First-principles data

At the r2SCAN level, ordered Hf₀.₂₅Zr₀.₇₅Mo₂ (R3m) shows a volume of 18 Å3/atom. According to PBEsol, CoCu₂S₄Sn (I4̄2m) has a volume of 19 Å3/atom. Experiment gives CoCu2S4Sn (I-42m) a volume of 19.63 Å³/atom (diffraction). At the r2SCAN level, BW₃ (Cmcm) shows a volume of 13 Å3/atom. According to MACE-MPA-0+D3(BJ) (machine-learned potential), ordered Hf₁.₂₅Zr₀.₇₅N₂O (Imm2) has a volume of 17 Å3/atom. According to r2SCAN, HfTi2Co4As4 (Pm) has a volume of 15 Å3/atom. At the PBEsol level, Mg2Cd4S4TeSe (Cm) shows a volume of 26 Å3/atom. At the rMS-RPBEl level, AgAl₂NaS₂Te₂ (C2) shows a volume of 28 Å3/atom. At the r2SCAN level, BaPtZn (P6₃/mmc) (+1% [112̄0] uniaxial strain) shows a volume of 26 Å3/atom. At the r2SCAN level, Ge₃LaNi (Cmmm) shows a volume of 19 Å3/atom. According to r2SCAN, CaRh₄Si₃ (P4/mmm) has a volume of 16 Å3/atom. According to PBEsol, HfN₂S₂Y₂ (I4/mmm) has a volume of 17 Å3/atom. According to r²SCAN+U, Rb3CdFe2F9 (C2) has a volume of 15 Å3/atom. According to r²SCAN+rVV10, Ag2MgAlSe4 (I-4) has a volume of 25 Å3/atom. According to HSE06, ordered Ta₀.₅Nb₀.₅NiSi (Pmn2₁) (at 16 GPa) has a volume of 12 Å3/atom. At the r2SCAN level, CaCoAgSi2 (I-4m2) shows a volume of 17 Å3/atom. According to r2SCAN, AuIrMn₂ (P4/nmm) has a volume of 15 Å3/atom.